Calculations on CsRbPbF$_6$ (space group P312) with HSE06 yield a calculated band gap of 5.84 eV.
With HSEsol, we obtain for Mo$_4$AlGeC$_2$ (space group P$\bar{6}$m2) (+2.4% biaxial strain parallel to (10$\bar{1}$0)) a calculated band gap of 0.00 eV.
Calculations on C$_{18}$H$_{28}$CoN$_6$O$_{12}$ (space group P$\bar{1}$) with HSE06 yield a calculated band gap of 3.77 eV.
With PBEsol, we obtain for CaMgAgGa (space group F-43m) a calculated band gap of 0.00 eV.
Experimentally, TlFeSe2 (C2/m) has a band gap of 0.68 eV (electrical conductivity vs temperature). Calculations on TlFeSe2 (space group C2/m) with HSE06 yield a calculated band gap of 1.67 eV.
With MS2, we obtain for a two-dimensional crystal of Sn$_2$SeTe (+2.4% in-plane biaxial strain) a calculated band gap of 0.78 eV.
With LDA, we obtain for Rb$_2$Pt$_3$S$_4$ (space group Fmmm) a calculated band gap of 1.26 eV.
With DD-RSH-CAM, we obtain for K$_2$MnBr$_4$ (space group I4/mmm) (at the lattice parameters of Rb$_2$MnBr$_4$) a calculated band gap of 5.25 eV.
With B3LYP, we obtain for AgSc$_2$AlO$_5$ (space group P3m1) a calculated band gap of 1.92 eV.
Measurements on FeTe2 (Pnnm) find a band gap of 0.92 eV (marcasite, polycrystal, thermal gap, from data above 600 K). Calculations on marcasite FeTe$_2$ with r2SCAN0 yield a calculated band gap of 0.00 eV.
Calculations on C$_{16}$H$_{13}$NO$_4$S (space group P$\bar{1}$) with r2SCAN+rVV10 yield a calculated band gap of 2.76 eV.
Calculations on Gd$_3$MnO$_7$ (space group Cmcm) with HSE06 yield a calculated band gap of 0.00 eV.
With r2SCAN, we obtain for In$_3$S$_4$ (space group Fd$\bar{3}$m) a calculated band gap of 0.00 eV.
Calculations on Ir$_2$RhTe$_3$S$_6$ (space group C2/m) with HISS yield a calculated band gap of 0.00 eV.
With r2SCAN+U, we obtain for V$_8$O$_{15}$ (space group P$\bar{1}$) a calculated band gap of 0.00 eV.
With r2SCAN, we obtain for Sr10(AsO4)6S (space group P-3) a calculated band gap of 3.37 eV.
With HSE06, we obtain for Rb$_2$Cr(SO$_4$)$_2$·6H$_2$O (space group P2$_1$/c) a calculated band gap of 3.89 eV.
With HSE06, we obtain for AgCuK4As2 (space group C2/m, no. 12) a calculated band gap of 1.86 eV.
Calculations on Bi$_2$O$_2$S (space group Pnnm) (+1% biaxial strain parallel to (100)) with HSE06 yield a calculated band gap of 1.69 eV.
With rVV10+SOC, we obtain for RuF2I2 (space group Cmmm, no. 65) (remark: not the ground state) a calculated band gap of 0.00 eV.
Calculations on HgAl$_2$PbBr$_4$ (space group C2/m) (at the lattice parameters of HgTl$_2$PbBr$_4$) with HSE06 (remark: doubtful) yield a calculated band gap of 0.27 eV.
Experiment gives BaFe2Se3 (Pnma) a band gap of 0.25 eV (single crystal, 300 K, optical conductivity onset from reflectivity). Calculations on BaFe$_2$Se$_3$ (space group Pnma) with B3LYP yield a calculated band gap of 2.32 eV.
Calculations on ScIn$_3$C$_3$ (space group P6$_3$/mmc) with HSE06 yield a calculated band gap of 1.11 eV.
Calculations on MgCoSn2O6 (space group R3) with r2SCAN yield a calculated band gap of 1.15 eV.